* YFeInGaN4 in Pca21: r2SCAN maximum local magnetic moment 3.11 Bohr magnetons, saturation magnetisation μ_0M_s 0.00 T, lowest energy among non-FM spin configurations, referenced to FM -494 meV per magnetic atom
* Ba3Lu4O9 in R3, T = 300 K: r2SCAN frequency ω at which the normalized cumulative κL reaches 50% 49 cm-1, frequency ω at which the normalized cumulative κL reaches 90% 236 cm-1
* MoCo2Zn in P4/mmm: r2SCAN magnitude of CQ(Co) 2.66 MHz, Co NQR frequency ν_NQR (highest line) 0.571 MHz, principal EFG component Vzz at the Zn site -0.57 ×10²¹ V/m², (Vxx − Vyy)/Vzz at the Zn site 0.00, magnitude of CQ(Zn) 1.69 MHz, Zn NQR frequency ν_NQR (highest line) 0.508 MHz
* CuZnF6 in R-3: r2SCAN theoretical density 4.34 g/cm^3
* LaGeN2F in Cmcm: PBEsol E_form -1.2 eV per atom
* CaVF4 in I41md: r2SCAN+U ΔE_hull 55 meV/atom, theoretical density 3.28 g/cm^3
* melilite-type Ba2MnSi2O7: r2SCAN+U and HSE06 (remark: signs depend on the cell's orientation) piezoelectric charge coefficient d14 0.7 pC/N, piezoelectric charge coefficient d36 -2.9 pC/N
* SnO2 in I-4: HSE06+BSE lowest direct exciton binding energy 1.118 eV, lowest optically allowed excitonic transition energy 3.050 eV, 589 nm refractive index with excitonic contributions included 1.849 [measured: SnO2 (P42/mnm): exciton binding = 0.03 eV (from the exciton spectra), refractive index = 1.997 (at 589 nm)]
* Y2GeSi in P21/m, (001) surface: r2SCAN (remark: on (001), next to Si and Y) E_ads(dissociated N2, adjacent fragments, r2SCAN) -2.54 eV
* La2YScSe6 in P21/c: r2SCAN+rVV10 principal EFG component Vzz at the Sc site 1.40 ×10²¹ V/m², (Vxx − Vyy)/Vzz at the Sc site 0.43, magnitude of CQ(Sc) 7.44 MHz, Sc NQR frequency ν_NQR (highest line) 1.56 MHz
* Sr2EuBiO6 in R-3: r2SCAN E_form -2.5 eV per atom
* Sn2O3 in C2/m, -2% biaxial strain in the (001) plane: r2SCAN+D3(BJ) min. optical phonon freq. at Γ (imag. as negative) 70.85 cm-1